{"formula": "titanium(III) oxyfluoride", "sg": "P41212, tetragonal", "case": "lattice fixed to that of VOF", "xc": "LDA", "net spin moment [Bohr magnetons per atom]": 0.33}
{"formula": "AgCdInSe3", "sg": "Cm", "case": "Cd vacancy, in the growth that favours it most", "xc": "r2SCAN+rVV10 with HSE06 band edges", "remark": "further charges may be stable", "charge-state -1 formation energy (E_F at the VB maximum) [eV]": 1.56, "charge-state -2 formation energy (E_F at the VB maximum) [eV]": 2.02}
{"formula": "NaYZn2F8", "sg": "I422", "case": "(213) surface", "xc": "r²SCAN", "surface energy γ [J m-2]": 0.57}
{"formula": "Rb2HgSe", "sg": "Fm-3m, cubic", "xc": "r2SCAN+rVV10", "DOS effective mass m_d* of the conduction band [m₀]": 1.9, "effective density of states for electrons at T = 300 K [cm^-3]": 6.4e+19, "gap to the next-higher conduction band [eV]": 1.10, "hole eff. mass [m₀]": 1.0, "m_dh* [m₀]": 3.6, "effective density of states for holes at T = 300 K [cm^-3]": 1.7e+20}
{"formula": "ZrMn6Ge6", "sg": "P6/mmm, hexagonal", "xc": "r²SCAN", "site magnetic moment (max.) [μ_B]": 2.44, "magnetization [T]": 0.00, "absolute spin polarisation at the Fermi level [%]": 0.00, "lowest energy among non-FM spin configurations, referenced to FM [meV per magnetic atom]": -11, "experiment": "ordered moment 2.15 μB (for Mn, 2 K, neutron powder diffraction)"}
{"formula": "FeRh2", "sg": "I41/amd, tetragonal", "xc": "r²SCAN", "computed bandgap [eV]": 0.00}
{"formula": "MgNi2Ga2", "sg": "P4/mbm", "xc": "r²SCAN", "reflectivity at 450 nm [%]": 44, "reflectivity at 550 nm [%]": 57, "reflectivity at 633 nm [%]": 58, "reflectivity at 650 nm [%]": 58}
{"formula": "FeIn(AsO4)2", "sg": "I-4m2", "case": "(101) surface, ending in In over 2 O, from the bulk band edges", "xc": "r2SCAN+U", "E_vac − E_VBM [eV]": 8.81}
{"formula": "Pb2FeNbO6", "sg": "Fm-3m, cubic", "xc": "HSE06", "remark": "not the ground state", "net spin moment [Bohr magnetons per atom]": 0.50}
{"formula": "La2Br5", "sg": "P21/m, monoclinic", "xc": "r2SCAN+rVV10", "m_e* [m₀]": 3.20}
{"formula": "Li2Nb3O3", "sg": "R-3m, rhombohedral", "xc": "r²SCAN", "net spin moment [Bohr magnetons per atom]": 0.00}
{"formula": "LaY2ScO", "sg": "P4/mmm", "xc": "r²SCAN", "net spin moment [Bohr magnetons per atom]": 0.00}